Computed values

With r2SCAN, we obtain for monoclinic Pd2PtCu2Au2 (C2/m, #12) a 11 component of the elastic stiffness tensor in Voigt notation of 239 GPa, a 12 component of the elastic stiffness tensor in Voigt notation of 166 GPa, a 13 component of the elastic stiffness tensor in Voigt notation of 134 GPa, a 22 component of the elastic stiffness tensor in Voigt notation of 204 GPa, a 23 component of the elastic stiffness tensor in Voigt notation of 156 GPa and a 33 component of the elastic stiffness tensor in Voigt notation of 239 GPa. Calculations on orthorhombic Ba2AgF6 (Cmce, #64) with r2SCAN yield a mean Bader atomic volume of silver of 14.9 Å^3, a mean Bader atomic volume of barium of 23.9 Å^3 and a mean Bader atomic volume of fluorine of 14.1 Å^3. Calculations on GeHTe (P-1) with HSE06 yield a computed E_g^dir of 0.63 eV, a computed energy gap including spin-orbit interaction of 0.35 eV and a computed minimum direct band gap with spin-orbit coupling of 0.61 eV. With HSE06 + spin-orbit coupling, we obtain for electron carriers in hexagonal CaCdGe (P-62m, #189) a thermoelectric power (TEP) at 900 K with doping of 1e+18 per cubic centimetre of -72 μV/K, a thermoelectric power (TEP) at 900 K with doping of 1e+19 per cubic centimetre of -77 μV/K, a thermoelectric power (TEP) at 900 K with doping of 1e+20 per cubic centimetre of -114 μV/K and a thermoelectric power (TEP) at 900 K with doping of 1e+21 per cubic centimetre of -103 μV/K. Calculations on electron carriers in monoclinic PbTi3O7 (P2_1/m, #11) with HSE06 + spin-orbit coupling yield a thermoelectric power (TEP) at 900 K with doping of 1e+18 per cubic centimetre of -803 μV/K, a thermoelectric power (TEP) at 900 K with doping of 1e+19 per cubic centimetre of -604 μV/K, a thermoelectric power (TEP) at 900 K with doping of 1e+20 per cubic centimetre of -406 μV/K and a thermoelectric power (TEP) at 900 K with doping of 1e+21 per cubic centimetre of -209 μV/K. With r2SCAN, we obtain for Ca3ReH7 (P63/mmc) an E_form of -0.56 eV per atom. Experimentally, CaBe(PO4)F (P21/c) has a density of 2.94 g/cm³ (herderite, X-ray). Calculations on herderite (CaBe(PO4)F) with r2SCAN yield a hull distance of 0.0 meV atom⁻¹, an atomisation energy per atom of 5.85 eV per atom and a density of 3.06 g/cm3. In experiments on Mn(SCN)2 (C2/m), the band gap is 4.2 eV (powder, diffuse reflectance). With r²SCAN+rVV10, we obtain for monoclinic manganese(II) thiocyanate (Mn(SCN)2) (C2/m, #12) a computed E_g of 2.19 eV.